Reported measurements

RbCaF3 (Pm-3m, Z = 1, diffraction) by measurement -> cell volume 87.82 Å³
LiYbS2 (R-3m, hexagonal axes, 12 atoms per cell) by measurement -> cell volume 237 Å³